{"formula": "Zn3In2S6", "sg": "P3m1", "case": "electrons", "xc": "HSE06 + SOC", "absolute Seebeck coefficient S(T = 300 K) at doping level N = 1e+18 cm⁻³ [μV K⁻¹]": -297, "absolute Seebeck coefficient S(T = 300 K) at doping level N = 1e+19 cm⁻³ [μV K⁻¹]": -125, "absolute Seebeck coefficient S(T = 300 K) at doping level N = 1e+20 cm⁻³ [μV K⁻¹]": -31}
{"formula": "Pt2AgZn6", "sg": "C2/m", "xc": "r2SCAN", "bulk modulus B [GPa]": 138}
{"formula": "FeSb3O6", "sg": "Pc", "xc": "r²SCAN+U+rVV10", "magnetic moment per atom [μ_B/atom]": 0.0}
{"formula": "BaB2Se6", "sg": "Cmce", "case": "H_i defect", "xc": "DD-RSH-CAM", "ε(+/-) − Ev [eV]": 1.23, "Ec − ε(+/-) [eV]": 1.98}
{"formula": "Ga3PAsSb", "sg": "P3m1", "case": "uniaxial strain ∥ [0001]: +2%", "xc": "r2SCAN", "volume per atom [Å^3/atom]": 24}
{"formula": "Fe7Pt", "sg": "Pmmm", "xc": "r2SCAN", "volume per atom [Å^3/atom]": 12}
{"formula": "RbInSn2Cl6", "sg": "C2/c", "xc": "r²SCAN+rVV10", "E_hull [meV/atom]": 71, "cohesive energy (E_coh) [eV per atom]": 3.20, "volumetric mass density [g/cm³]": 3.46, "E_form (SOC) [eV per atom]": -1.365}
{"formula": "CaYPTe", "sg": "R3m", "case": "in the CaLaPTe lattice", "xc": "HSE12", "calculated band-gap energy [eV]": 1.6}
{"formula": "AgGaAl2", "sg": "R-3m", "xc": "r²SCAN+rVV10", "enthalpy of formation [eV per atom]": 0.0}
{"formula": "KAgZrTeSeS", "sg": "P21/m", "xc": "r²SCAN+rVV10", "centroid of the occupied S 3p PDOS (E_VBM = 0) [eV]": -3.31}
{"formula": "Mg2Rh4SnGe", "sg": "P4/mmm", "case": "neutral Ge-on-Mg antisite (14-fold site), 32-atom cell", "xc": "PBEsol", "density of states N(E) averaged over approximately EF ± 0.4 eV [states/eV per atom]": 0.448}
{"formula": "Ir4P4TeS3", "sg": "R3", "xc": "LDA", "volume per atom [Å^3/atom]": 16}
{"formula": "Ti5Si", "sg": "R32", "case": "(10-11) surface, a half-occupied layer of Ti termination above Ti and Si", "xc": "r2SCAN", "E_vac − EF [eV]": 3.2}
{"formula": "BaGdCuSe3", "sg": "Cmcm", "expt.": "band gap = 1.96 eV (diffuse reflectance)", "xc": "HSE06", "calculated band-gap energy [eV]": 1.8}
{"formula": "BaSrMnTe3", "sg": "Cmcm", "xc": "r²SCAN+rVV10 and PBEsol+U", "static εr": 12}
{"formula": "Pd", "sg": "I4/mmm", "xc": "r2SCAN", "PDOS(EF) of palladium 4d orbitals per eV per atom of Pd": 1.34}
{"formula": "amorphous titanium niobium tantalum oxide (Nb/(Ti+Nb+Ta) = 0.32, Ta/(Ti+Nb+Ta) = 0.17)", "xc": "r²SCAN+rVV10", "remark": "a learned potential made the glass", "k_min(300 K) in the Cahill-Pohl model [W/m·K]": 1.0, "high-temperature minimum thermal conductivity (Cahill model) [W/m·K]": 1.1, "longitudinal acoustic (LA) sound velocity vLA [km s⁻¹]": 5.35, "transverse sound velocity [km s⁻¹]": 2.86}
{"formula": "CrRuAs", "sg": "P-62m", "xc": "r2SCAN", "DOS(EF) [per eV per atom]": 0.50}
{"formula": "SrMgAu", "sg": "P4/nmm", "xc": "r2SCAN", "DOS(EF) [per eV per atom]": 0.65}
{"formula": "a-IZO (In:Zn = 64:36)", "xc": "r²SCAN+rVV10", "remark": "a learned potential made the glass", "k_min(300 K) in the Cahill-Pohl model [W/m·K]": 0.89, "high-temperature minimum thermal conductivity (Cahill model) [W/m·K]": 0.99, "longitudinal acoustic (LA) sound velocity vLA [km s⁻¹]": 4.95, "transverse sound velocity [km s⁻¹]": 2.40}
{"formula": "Mg4ZnS3Se2", "sg": "R3m", "case": "ε_biax = +0.5% in the (0001) plane", "xc": "PBEsol", "calculated Eg^dir [eV]": 2.111}
{"formula": "Sc2HfRh5B2", "sg": "P4/mbm", "xc": "r2SCAN", "main component Vzz of the EFG tensor at Sc [×10²¹ V/m²]": 1.07, "η of the EFG at Sc": 0.51, "magnitude of CQ(Sc) [MHz]": 5.68, "frequency of the uppermost Sc NQR line [MHz]": 1.18, "main component Vzz of the EFG tensor at Hf [×10²¹ V/m²]": 1.08, "η of the EFG at Hf": 0.00}
{"formula": "CePaSe4", "sg": "P4/mmm", "xc": "r²SCAN+rVV10", "modulus of the Ce atomic spin moment with SO coupling [μB]": 0.89, "modulus of the Pa atomic spin moment with SO coupling [μB]": 0.03, "net μ_spin (SOC) [μB per formula unit]": 0.87}
{"formula": "Li6Pb2O7", "sg": "P-1", "xc": "r2SCAN", "main component Vzz of the EFG tensor at Pb [×10²¹ V/m²]": -19.0, "η of the EFG at Pb": 0.80}